Computed values

At the r2SCAN+rVV10 level, tetragonal Bi$_2$Sr$_5$O$_2$ (P4/mmm) (at T = 300 K) shows a lattice thermal conductivity κ$_L$ of 2.5 W/m-K, a κ$_{lat}$ without phonon-isotope scattering of 2.5 W/m-K, a lattice thermal conductivity at a grain size of 100 nm of 2.0 W/m-K, a phonon thermal diffusivity of 1.8 mm²/s, an isochoric volumetric heat capacity of 1.38 MJ/(m³ K) and a heat-capacity-weighted mean anharmonic linewidth relative to frequency (%) of 4.1. According to r²SCAN, hexagonal Ti$_6$GeSb$_2$ (P$\bar{6}$2m) has an average QTAIM charge of Ti of 1.01 e, an average QTAIM charge of Ge of -2.28 e and an average QTAIM charge of Sb of -1.89 e. According to DD-r2SCANH with spin-orbit coupling, elpasolite BiAgCs$_2$Br$_6$ (at the r2SCAN+rVV10 geometry) has a calculated minimum direct band gap of 3.01 eV. As measured, BiAgCs2Br6 (Fm-3m) has a smallest direct gap of 2.5 eV (film, optical absorption). According to r²SCAN, hexagonal Pr$_2$CBr (P6$_3$/mmc) has an ε″ (interband, 3 eV) of 7.3 and an ε″ (interband, 5 eV) of 5.6. According to r²SCAN, cubic Ni$_3$CoSi$_8$ (Pm$\bar{3}$m) has a mean linear CTE at 300 K of 9.1 ×10⁻⁶ K⁻¹, an average linear CTE (300–1000 K) of 10.4 ×10⁻⁶ K⁻¹, a coefficient of thermal expansion at 300 K in the full quasiharmonic approximation of 9.5 ×10⁻⁶ K⁻¹, an electronic contribution to the CTE of 0.1 ×10⁻⁶ K⁻¹, a Grüneisen parameter γ at 300 K of 1.71 and a thermal pressure coefficient at 300 K of 4.6 MPa/K. According to r2SCAN+rVV10, Cu2CrS4 (I-42m) (at 600 K) has a median heat-carrier MFP of 18 nm, a κ-weighted median phonon speed of 2.8 km s⁻¹ and a median τ$_{ph}$ (heat carriers) of 6.2 ps. At the r²SCAN level, Sc4CoRu3 (I4/mmm) shows a formation enthalpy of -0.50 eV/atom. According to r2SCAN+rVV10, monoclinic PuThNa$_2$Se$_4$ (P2/m) has a calculated band gap in the presence of spin-orbit coupling of 0.00 eV.